r2SCAN meta-GGA predicts that TiPd5Au4 in C2/m has a theoretical SOC-corrected band gap of 0.00 eV.
HSE06 hybrid DFT gives monoclinic SrBaSb2 in Cm, No. 8 a theoretical SOC-corrected band gap of 0.00 eV.
HSE06 hybrid DFT predicts that trigonal AuPt2Te3 in P-3m1, No. 164 has a theoretical SOC-corrected band gap of 0.00 eV.
r2SCAN meta-GGA predicts that cubic Pt7Pd6Y4 in Im-3m, No. 229 has a theoretical SOC-corrected band gap of 0.00 eV.
r2SCAN meta-GGA gives Nb3WMo8 in Immm a theoretical SOC-corrected band gap of 0.00 eV.
r²SCAN's bands with HSE06+D3's correction to the gap (with spin-orbit coupling) predicts that rhombohedral SnPbO3 in R-3, No. 148 (temperature: 900, carriers: electrons, doping: 19) has a theoretical SOC-corrected band gap of 4.00 eV. As measured, SnPbO3 (Fd-3m) has a band gap of 2.8 eV (powder, UV-vis diffuse reflectance).
r2SCAN meta-GGA gives tetragonal Th2FeLaN5 in I4/mcm, No. 140 a theoretical SOC-corrected band gap of 0.00 eV.
HSE06 hybrid DFT gives BaSnAsO in P63mc a theoretical SOC-corrected band gap of 0.00 eV.
HSE06 hybrid DFT gives BaZnSbH in P4/nmm a theoretical SOC-corrected band gap of 0.00 eV.
r²SCAN+rVV10 gives La2CoGaSb in P4/mmm a theoretical SOC-corrected band gap of 0.00 eV.
HSE06 hybrid DFT predicts that Ca7CdSn16O40 in Fmm2 has a theoretical SOC-corrected band gap of 2.99 eV, a D_calc of 5.38 g/cc and an energy above the convex hull of competing phases of 79 meV atom⁻¹.
HSE06 hybrid DFT predicts that tetragonal InBaAs in P4/nmm, No. 129 has a theoretical SOC-corrected band gap of 0.00 eV.